Simulation summary

monoclinic Au8AgIn2 (C2/m) by PET-OMAD-S (machine-learned potential) => formation enthalpy -0.08 eV per atom
tetragonal GdBiO2I2 (P4mm) by r2SCAN+rVV10 => formation enthalpy -2.04 eV per atom
orthorhombic SrZnOS (Cmc21) by r²SCAN => formation enthalpy -2.04 eV per atom
triclinic Bi5O7F (P-1) by r2SCAN+rVV10 => formation enthalpy -1.45 eV per atom
hexagonal LaOs2 (P63/mmc) by BLYP => formation enthalpy -0.17 eV per atom
Ca10Al6Ge9 (R-3m) by r²SCAN => formation enthalpy -0.64 eV per atom
rhombohedral Mg2InNpO6 (R3) by r²SCAN => formation enthalpy -2.75 eV per atom
tetragonal SrRu2Ge2 (I4/mmm) by r²SCAN => formation enthalpy -0.55 eV per atom
La2RhN3 (Immm) by r²SCAN => formation enthalpy -1.10 eV per atom
C14 YOs2 (P63/mmc) by r2SCAN+rVV10 => formation enthalpy -0.31 eV per atom; vs measured: formation enthalpy = -74.4 kJ/mol (powder, direct synthesis calorimetry at 1473 K)
monoclinic CrTaS4 (P2/m) by r2SCAN+rVV10 => formation enthalpy -1.07 eV per atom
orthorhombic BaRu2Ga5 (Immm) by GGA-PBEsol => formation enthalpy -0.33 eV per atom
orthorhombic Ca2VO3 (Immm) by r2SCAN+D3(BJ) => formation enthalpy -2.91 eV per atom
orthorhombic LaY2Ru (Pnma) by r²SCAN => formation enthalpy -0.29 eV per atom
orthorhombic LuGa2 (Imma) by r²SCAN => formation enthalpy -0.63 eV per atom
Ge2As2Te5 (P-3m1) by r2SCAN+D4 => formation enthalpy 0.00 eV per atom
SrCuCrF6 (P-1) by r2SCAN+U => formation enthalpy -2.99 eV per atom
monoclinic PtRhSe4 (P2/m) by r2SCAN+rVV10 => formation enthalpy -0.47 eV per atom
tetragonal Al4NAs2Sb (I-4) by r²SCAN => formation enthalpy -0.56 eV per atom
triclinic C8H8Cl2CuNO2 (P-1) by r2SCAN+rVV10 => formation enthalpy -0.36 eV per atom
tetragonal MgTa2Pd9 (P4/mmm) by r²SCAN => formation enthalpy -0.52 eV per atom
tetragonal MgZr8 (I4/mmm) by r²SCAN => formation enthalpy 0.05 eV per atom
CaCdCu4O6 (Pmm2) by optB88-vdW => formation enthalpy -1.27 eV per atom
orthorhombic Ti3Sn5 (Pmmm) by r²SCAN (remark: doubtful: it includes the strain energy of another functional's geometry) => formation enthalpy -0.08 eV per atom